DFT results

Formula	Space group	expt.	Theory	Result
tetragonal SrMnCoAs2	I-4m2	-	r2SCAN meta-GGA	G 26.8 GPa; Young's modulus of elasticity 69.3 GPa; Poisson's coefficient ν 0.29; calculated density 5.72 g/cm³; bulk modulus −V(∂P/∂V) 54.6 GPa; A^U 0.57
monoclinic Ca3IrC4	C2/m	-	r2SCAN meta-GGA	G 31.6 GPa; Young's modulus of elasticity 83.0 GPa; Poisson's coefficient ν 0.31; calculated density 4.64 g/cm³; bulk modulus −V(∂P/∂V) 72.2 GPa; A^U 3.0
cubic Sc3MgO	Pm-3m	-	r2SCAN meta-GGA	G 68 GPa; Young's modulus of elasticity 162 GPa
monoclinic Th4Ge3N2	C2/m	-	r²SCAN+rVV10	G 45 GPa; Young's modulus of elasticity 113 GPa
orthorhombic HfTi2O	Cmmm	-	r2SCAN meta-GGA	G 107 GPa; Young's modulus of elasticity 263 GPa
Th3P4-type Hf3N4	-	density 13.06 g/cm³ (cubic (c-Hf3N4)), bulk modulus 227 GPa (powder, compression measurements)	r2SCAN meta-GGA	G 117 GPa; Young's modulus of elasticity 298 GPa; Poisson's coefficient ν 0.27; calculated density 13 g/cm³; bulk modulus −V(∂P/∂V) 217 GPa; A^U 0.10
cubic Sc6Pd7Al16	Fm-3m	-	r2SCAN meta-GGA	G 68.6 GPa; Young's modulus of elasticity 174 GPa; Poisson's coefficient ν 0.26; calculated density 5.03 g/cm³; bulk modulus −V(∂P/∂V) 123 GPa; A^U 0.22
monoclinic Hg2Zn2TeS3	C2	-	r²SCAN+rVV10	G 21 GPa; Young's modulus of elasticity 57 GPa
orthorhombic IrSe2	Pnma	-	r2SCAN meta-GGA	G 63.5 GPa; Young's modulus of elasticity 161 GPa; Poisson's coefficient ν 0.27; calculated density 9.78 g/cm³; bulk modulus −V(∂P/∂V) 117 GPa; A^U 0.22
orthorhombic YAlSe3	Cmc2_1	-	r²SCAN+rVV10	G 15.0 GPa; Young's modulus of elasticity 38.8 GPa; Poisson's coefficient ν 0.29; calculated density 4.27 g/cm³; bulk modulus −V(∂P/∂V) 28.3 GPa; A^U 2.7
monoclinic Bi2MgIrO6	P2_1/c	-	r2SCAN meta-GGA	G 59.5 GPa; Young's modulus of elasticity 150 GPa; Poisson's coefficient ν 0.26; calculated density 9.69 g/cm³; bulk modulus −V(∂P/∂V) 106 GPa; A^U 0.19
tetragonal Mn2Ga5	P4/mbm	-	r2SCAN meta-GGA	G 60 GPa; Young's modulus of elasticity 147 GPa
tetragonal U2Pd2Sn	P4/mbm	-	r2SCAN meta-GGA	G 32.5 GPa; Young's modulus of elasticity 87.5 GPa; Poisson's coefficient ν 0.35; calculated density 11.8 g/cm³; bulk modulus −V(∂P/∂V) 96.1 GPa; A^U 0.51
tetragonal BaSrRu2Ge2	P4mm	-	r2SCAN meta-GGA	G 24.7 GPa; Young's modulus of elasticity 58.6 GPa; Poisson's coefficient ν 0.19; calculated density 6.32 g/cm³; bulk modulus −V(∂P/∂V) 14.8 GPa; A^U 7.1
Ba3NiAu	C2/m	-	r²SCAN+rVV10	G 8.3 GPa; Young's modulus of elasticity 21.2 GPa; Poisson's coefficient ν 0.27; calculated density 5.64 g/cm³; bulk modulus −V(∂P/∂V) 14.0 GPa; A^U 0.86
rhombohedral NbCo4Ga3	R-3m	-	r2SCAN meta-GGA	G 81.9 GPa; Young's modulus of elasticity 214 GPa; Poisson's coefficient ν 0.31; calculated density 9.03 g/cm³; bulk modulus −V(∂P/∂V) 185 GPa; A^U 0.35